First-principles data

| Crystal | Space group | System | Functional | Remark | Result | expt. |
|---|---|---|---|---|---|---|
| Y4ScAl5 | P4/mmm | - | r2SCAN | - | shear modulus 37.8 GPa; Young's modulus 95.8 GPa; Poisson ratio 0.27; density 3.95 g/cm³; hydrostatic bulk modulus 68.4 GPa; universal anisotropy index 4.6 | - |
| monoclinic K6Ti2OS6 | P21/c, #14 | - | r2SCAN+rVV10 | - | electron density of states mass 4.2 m_e; effective density of conduction states at 300 K 2.2e+20 per cm³; distance to the next conduction band 0.00 eV; hole density of states mass 15 m_e; effective density of valence states at 300 K 1.4e+21 per cm³; distance to the next valence band 0.00 eV | - |
| tetragonal Cs3MnCl5 | I4/mcm, #140 | - | HSE06 | - | electronic permittivity 2.58; refractive index 1.61; birefringence 0.002; reflectance below the gap 0.054; electronic polarisability 25.1 Å³ per formula unit | - |
| B2 PrCd(110)/C-type Gd2O3(110) interface | - | - | r2SCAN+rVV10 with HSE06 band edges | this method failed a lab check: a barrier's change between two metals on one substrate; 4f levels left out | electron barrier 0.95 eV; hole barrier 4.45 eV | - |
| monoclinic Hf4Zr2CN5 | C2/m, #12 | - | MS0 | - | density of states within about 0.4 eV of the Fermi level 0.279 states/eV per atom | - |
| monoclinic Na3Rh2USe6 | C2/m, #12 | - | r2SCAN | - | nearest neighbours (Rh–Se) 2.56 Å; nearest neighbours (Na–Se) 2.84 Å; nearest neighbours (U–Se) 2.84 Å | - |
| triclinic Na3MgHP2O8 | P-1, #2 | - | r2SCAN+rVV10 | - | energy of formation -2.47 eV/atom | - |
| rhombohedral Na3Ba(NO3)4 | R32, #155 | - | HSE06 | - | computed gap of one spin 5.11 eV | - |
| Ag3Br2Cl2 | P-1 | - | r2SCAN+rVV10 | - | states at the Fermi level 0.28 per eV per atom | - |
| cubic Ba2PtZrO6 | Fm-3m, #225 | oxygen-site vacancy | HSE06 | further charges may be stable | transition level above valence band (+2/+1) 0.30 eV; transition level below conduction band (+2/+1) 3.01 eV; transition level above valence band (+1/0) 1.08 eV; transition level below conduction band (+1/0) 2.23 eV | - |
| tetragonal ZrS | P4/nmm, #129 | - | HSE06 | - | volume 17.7 Å³/atom | volume = 19.88 Å³/atom (diffraction) |
| CuAl3As2Se2 | P-4m2 | Se vacancy | r2SCAN with HSE06 band edges | - | transition level above valence band (+2/0) 0.49 eV; transition level below conduction band (+2/0) 1.54 eV | - |
| tetragonal Mg2GeS4 | I-42m, #121 | at 300 K | r2SCAN | - | lattice thermal conductivity (a) 6.0 W/(m K); lattice thermal conductivity (b) 6.0 W/(m K); lattice thermal conductivity (c) 8.2 W/(m K) | - |
| delafossite CuRhO2 | R-3m, #166 | cobalt-for-rhodium substitution | r2SCAN with HSE06 band edges | - | transition level above valence band (0/-1) 1.47 eV; transition level below conduction band (0/-1) 0.78 eV | - |
| triclinic C14H30N4O10 | P-1, #2 | - | r2SCAN+rVV10 | - | energy above hull 99 meV/atom; cohesive energy 4.44 eV/atom; density 1.39 g/cm³ | - |
| monoclinic Cs2KCu2Br6 | C2/m, #12 | - | r2SCAN+rVV10 | - | net moment 0.09 μB/atom | - |